DFT results

Task: estimate the PBEsol result for Ti$_2$CO (space group I4$_1$/amd, no. 141).
Answer: stiffness matrix element C33 429.7 GPa, stiffness matrix element C44 139.8 GPa, ν (Hill average) 0.221, longitudinal sound speed in the polycrystalline material 9.418 km s⁻¹, isotropic aggregate V$_S$ 5.638 km s⁻¹ and θ$_D$ from elastic constants 869.9 K

Task: estimate the HISS result for ZnPbBi2 (space group I-42d).
Answer: stiffness matrix element C33 57.49 GPa, stiffness matrix element C44 24.73 GPa, ν (Hill average) 0.298, longitudinal sound speed in the polycrystalline material 2.815 km s⁻¹, isotropic aggregate V$_S$ 1.510 km s⁻¹ and θ$_D$ from elastic constants 152.9 K

Task: estimate the PBEsol result for WTa2VC3 (space group R3m).
Answer: stiffness matrix element C33 498.5 GPa, stiffness matrix element C44 101.5 GPa, ν (Hill average) 0.301, longitudinal sound speed in the polycrystalline material 6.063 km s⁻¹, isotropic aggregate V$_S$ 3.236 km s⁻¹ and θ$_D$ from elastic constants 480.8 K

Task: estimate the PBEsol result for NaZnAsO4 (space group I-4).
Answer: stiffness matrix element C33 28.05 GPa, stiffness matrix element C44 27.35 GPa, ν (Hill average) 0.296, longitudinal sound speed in the polycrystalline material 3.820 km s⁻¹, isotropic aggregate V$_S$ 2.057 km s⁻¹ and θ$_D$ from elastic constants 280.6 K

Q: What does LDA give for monoclinic LaPO$_4$?
A: The stiffness matrix element C33 is 210 GPa, the stiffness matrix element C44 is 49.6 GPa and the stiffness matrix element C66 is 48.5 GPa.

Q: What does PBE+D3 give for zircon-type HoVO$_4$?
A: The stiffness matrix element C33 is 310 GPa, the stiffness matrix element C44 is 46.3 GPa and the stiffness matrix element C66 is 18.1 GPa.
When it is measured, the C33 is 310.5 GPa, the C44 is 48.5 GPa and the C66 is 16.1 GPa.

Q: What does PBEsol give for Sc3Ni2Hg (space group P4/mmm)?
A: The stiffness matrix element C33 is 142.7 GPa, the stiffness matrix element C44 is 53.96 GPa, the ν (Hill average) is 0.314, the longitudinal sound speed in the polycrystalline material is 4.755 km s⁻¹, the isotropic aggregate V$_S$ is 2.476 km s⁻¹ and the θ$_D$ from elastic constants is 320.5 K.

Task: estimate the r²SCAN+rVV10 result for MAX-phase Ti$_2$GaN.
Answer: stiffness matrix element C33 310 GPa, stiffness matrix element C44 134 GPa and stiffness matrix element C66 125 GPa

Task: estimate the PBEsol result for Ag5Cu3 (space group I4mm).
Answer: stiffness matrix element C33 147.4 GPa, stiffness matrix element C44 62.00 GPa, ν (Hill average) 0.371, longitudinal sound speed in the polycrystalline material 4.207 km s⁻¹, isotropic aggregate V$_S$ 1.903 km s⁻¹ and θ$_D$ from elastic constants 260.7 K

Q: What does rev-vdW-DF2 give for wurtzite InN (space group P63mc)?
A: The stiffness matrix element C33 is 212 GPa, the stiffness matrix element C44 is 46.2 GPa and the stiffness matrix element C66 is 52.7 GPa.
Measurements on InN (P63mc) find a C33 of 265 GPa (film, grazing-incidence inelastic x-ray scattering), a C44 of 55 GPa (film, grazing-incidence inelastic x-ray scattering) and a C66 of 58 GPa (film, grazing-incidence inelastic x-ray scattering).

Q: What does PBEsol give for Ti$_3$Cu$_3$S$_8$ (space group R-3m, no. 166)?
A: The stiffness matrix element C33 is 162.1 GPa, the stiffness matrix element C44 is 18.46 GPa, the ν (Hill average) is 0.371, the longitudinal sound speed in the polycrystalline material is 5.821 km s⁻¹, the isotropic aggregate V$_S$ is 2.634 km s⁻¹ and the θ$_D$ from elastic constants is 343.6 K.

Q: What does BLYP give for A15 V$_3$Si?
A: The stiffness matrix element C33 is 199 GPa, the stiffness matrix element C44 is 50.5 GPa and the stiffness matrix element C66 is 50.5 GPa.
As measured, V3Si (Pm-3n) has a C44 of 77.1 GPa (single crystal, 77 K, ultrasonic).

Task: estimate the vdW-DF-cx result for barite (BaSO$_4$).
Answer: stiffness matrix element C33 110 GPa, stiffness matrix element C44 6.4 GPa and stiffness matrix element C66 25.5 GPa

Task: estimate the PBEsol result for LiIrSe2 (space group P-3m1) (P = 4 GPa).
Answer: stiffness matrix element C33 91.45 GPa, stiffness matrix element C44 47.97 GPa, ν (Hill average) 0.259, longitudinal sound speed in the polycrystalline material 4.166 km s⁻¹, isotropic aggregate V$_S$ 2.375 km s⁻¹ and θ$_D$ from elastic constants 307.5 K

Task: estimate the PBEsol result for Sc4Ru (space group I4/m).
Answer: stiffness matrix element C33 162.4 GPa, stiffness matrix element C44 36.07 GPa, ν (Hill average) 0.300, longitudinal sound speed in the polycrystalline material 5.022 km s⁻¹, isotropic aggregate V$_S$ 2.682 km s⁻¹ and θ$_D$ from elastic constants 324.6 K

Task: estimate the r2SCAN result for RhPt$_5$Cu$_4$ (space group P4/mmm, no. 123).
Answer: stiffness matrix element C33 254.1 GPa, stiffness matrix element C44 92.52 GPa, ν (Hill average) 0.357, longitudinal sound speed in the polycrystalline material 4.450 km s⁻¹, isotropic aggregate V$_S$ 2.101 km s⁻¹ and θ$_D$ from elastic constants 294.3 K